Calculated properties

Crystal	Space group	Functional	Remark	Result	experiment
LaCoAl5	P4/mmm	DFT-r2SCAN	-	field gradient Vzz (La) 2.25 ×10²¹ V/m²; field gradient's asymmetry (La) 0.00; quadrupole coupling size (La) 11.2 MHz; highest NQR line (La) 2.40 MHz; field gradient Vzz (Co) -1.46 ×10²¹ V/m²; field gradient's asymmetry (Co) 0.00	-
Y2Pt8P	Amm2	DFT-r2SCAN	-	absorption of a small sphere in water (400 to 700 nm) 16 μm²/μm³; absorption of a small sphere in water (700 to 1350 nm) 3.8 μm²/μm³	-
RaCe2EuO6	Pmc2_1	DFT-r2SCAN	-	magnetisation 0.49 T; spin polarisation at Fermi level 100 %	-
WFe2Rh5	I4/mmm	DFT-r2SCAN	-	magnetic moment 0.00 μB/atom	-
LaPdBi	F-43m	PBE0	-	computed band gap 1.03 eV	band gap 0.05 eV (polycrystal, Arrhenius slope of high-temperature resistivity)
InGa2N3	Cc	r2SCAN + spin-orbit coupling	The undoped crystal's own electrons and holes change the coefficient by 10 μV/K or more up to 10¹⁸ per cm³ at 900 K, and the second set's often at heavier doping and lower temperature too. Those values hang on the gap, and on giving electrons and holes the same relaxation time. r2SCAN usually makes a gap too narrow. HSE06 gives these bands a gap of 1.92 eV	undoped conductivity over relaxation time (best conducting, 900 K) 0.0073 ×10¹⁸ per Ω m s; undoped conductivity over relaxation time (second, 900 K) 0.0071 ×10¹⁸ per Ω m s; undoped conductivity over relaxation time (third, 900 K) 0.0070 ×10¹⁸ per Ω m s	-
CsVH2Br8	P-1	r2SCAN+rVV10	-	volume 27.6 Å³/atom	-
CuGaTeS	Cc	r2SCAN+rVV10	-	lattice thermal conductivity in its best direction at 300 K by the Boltzmann equation in r2SCAN 9.90 W/(m K)	-